Computed values

crystal; space group; system; theory; remark; result; measured
RhPdZnSn; I-4m2; -; r2SCAN; -; "number of electrons in occupied 4d states per Rh atom 8.6; Rh 4d-band center vs. E_F (occupied states) -2.69 eV; number of electrons in occupied 4d states per Pd atom 9.4; Pd 4d-band center vs. E_F (occupied states) -3.87 eV; number of electrons in occupied 3d states per Zn atom 10; Zn 3d-band center vs. E_F (occupied states) -7.88 eV"; -
NdMnSbO; P4/nmm; -; r2SCAN; -; "magnitude of C_Q(Sb) 46.8 MHz; max. NQR freq. (Sb) 14.0 MHz; EFG V_zz (O) 0.053 ×10²¹ V/m²; O quadrupolar asymmetry parameter η_Q 0.00; magnitude of C_Q(O) 0.033 MHz; max. NQR freq. (O) 0.010 MHz"; -
sodalite-type Ca4Al6O13; -; -; r2SCAN+U; -; mean atomic volume 14.8 Å^3/atom; volume = 15.12 Å³/atom (diffraction)
alpha-ThSi2-type LaSi2; I41/amd; Si 2p core level, reference: silicon, in space group 227; r2SCAN; -; "binding energy below the Fermi energy 98.95 eV; core-level ΔE_b 0.16 eV; initial-state shift 0.67 eV; screening contribution to the core-level shift -0.50 eV"; -
CsCr(SeO4)2; P-3; -; r2SCAN; -; m* of holes parallel to the (001) plane 12 m₀; -
tetragonal Ba2CaWO6(001) contacted by face-centered cubic Ag(100); -; -; r2SCAN+rVV10 with HSE06 band edges; this method failed a lab check: a barrier's change between two metals on one substrate; "φ_Bn 0.784 eV; φ_Bp 3.46 eV"; -
Ir(001)/CaF2(111) (fluorite structure) stack; -; -; r2SCAN+rVV10; this method failed a lab check: a work of adhesion's change between two substrates; "work of separation W_sep 0.520 J m-2; W_adh (upper limit 2 × metal surface energy) 0.521 J m-2; contact angle (CA) 149 °"; -
Pb2ZrTiO6; P4mm; -; r2SCAN; -; formation energy -2.63 eV per atom; -
SrRhCd2; Cmcm; -; r2SCAN; -; calculated electronic band gap 0.00 eV; -
In2Al2P3As; Cmm2; -; B1WC; -; "calculated widest DOS gap near the Fermi level E_F 2.004 eV; calculated electronic gap between occupied and empty levels 2.004 eV"; -
Ti0.6Ga0.4O1.1N0.47 in contact with GaN; -; -; r2SCAN with hybrid band edges; a learned potential made the glass; valence band offset (barrier for holes) -0.02 eV; -
YGaN2; P2/m; -; r2SCAN; -; mean atomic volume 12.2 Å^3/atom; -
CoNi2Al3; P-3m1; -; r2SCAN; -; "elastic stiffness coefficient c33 372.9 GPa; elastic stiffness coefficient c44 59.81 GPa; Poisson's ratio from the Hill-averaged bulk and shear moduli 0.334; polycrystalline longitudinal sound velocity 6.678 km/s; transverse elastic wave velocity in the polycrystal 3.336 km/s; Debye temperature from elastic wave velocities 492.1 K"; -
C10H9N3O2S; P-1; -; r2SCAN+rVV10; -; "distance to the convex hull 267 meV atom⁻¹; energy of cohesion 4.97 eV per atom; ρ_calc 1.59 g/cm^3"; -
V4ZnAlN2; P-6m2; -; r2SCAN; -; bulk resistivity times mean free path along the axis where the product is largest 175 ×10⁻¹⁶ Ω m²; -
BaZnO2; P3121; interstitial H, in the growth that favours it most; r2SCAN with HSE06 band edges; -; "formation energy at the VBM for charge state +1 -1.25 eV; formation energy at the VBM for charge state -1 4.26 eV"; -
β-Si3N4; -; defect pair of a germanium substitutional on silicon and a germanium substitutional on silicon; HSE06; "Ge_Si–Ge_Si(-4) has rearranged away from the named sites; Ge_Si–Ge_Si(-4) may not be converged; some electrons of Ge_Si–Ge_Si(-4) may be the host's own"; "metastable charge-state transition level (−3/−4) referenced to the VBM 4.66 eV; metastable charge-state transition level (−3/−4) under the CBM 1.11 eV"; -
Ba5Co5O13Cl; C2/m; -; r2SCAN+U; -; calculated electronic band gap 0.31 eV; -
C23H28NO3P; P1; -; HSE06; -; "calculated direct band gap 4.46 eV; calculated E_gap with SO coupling 4.38 eV"; -
Bi3Sb; R3m; -; r2SCAN, with independent particles; -; "optical constant k of the film at 193 nm 1.41; n_film(193 nm) 0.98"; -
Sr2MnSnO6; I4/m; constrained to the Sr2TiSnO6 lattice; PBEsol; -; total magnetic moment per atom 0.30 μB per atom; -
rooseveltite (BiAsO4); -; -; HSE06; -; "calculated direct band gap 4.97 eV; calculated E_gap with SO coupling 4.31 eV; ρ_calc 7.04 g/cm^3; energy relative to competing phases 10 meV atom⁻¹"; density = 7.14 g/cm³ (monoclinic, 298 K)
PbGe2Si5; I-42m; -; GFN1-xTB (tight binding); -; "G_VRH 33.18 GPa; Young's modulus E in the Hill approximation 85.78 GPa; elastic stiffness coefficient c11 102.9 GPa; elastic stiffness coefficient c12 50.83 GPa; elastic stiffness coefficient c13 53.29 GPa; elastic stiffness coefficient c33 100.0 GPa"; -
LiAlSe2; P-4m2; -; rVV10; without LO-TO splitting; highest phonon wavenumber at q = 0 (without LO–TO splitting) 429 1/cm; -
Nb3Se2; I4/mmm; -; r2SCAN; -; "superconducting gap parameter Δ 0.052 meV; λ_L 57 nm; SC coherence length (ξ) 1800 nm; electronic specific heat coefficient γ including electron-phonon enhancement 5.4 mJ/(K² mol of formula units); N(E_F) for both spins 0.33 per eV per atom; plasma frequency 4.1 eV"; -
Sr7ZnIr16O48; P31m; -; HSE06; -; calculated electronic band gap 0.46 eV; -
PdSiS3(001); C2/m; terminated by S over Si; r2SCAN+rVV10; -; outward displacement of the outermost S atoms relative to the slab centre -0.01 Å; -
Zn2Mn(AsO4)2; P-1; -; HSE06; -; calculated electronic band gap 3.07 eV; -
Sr2Ir3O8; C2/m; -; r2SCAN; -; total magnetic moment per atom 0.00 μB per atom; -
MgZn2Ge3; Cmmm; -; PET-OMat-S (machine-learned potential); "doubtful: it relaxed to a cell whose proportions differ from the given one's by over 8%; without LO-TO splitting"; highest phonon wavenumber at q = 0 (without LO–TO splitting) 204 1/cm; -
BaCdS2; R-3m; -; RS-DDH; -; calculated electronic band gap 3.91 eV; -
Mn2CrV3(PO4)6; P1; -; HSE06; -; calculated direct band gap 1.78 eV; -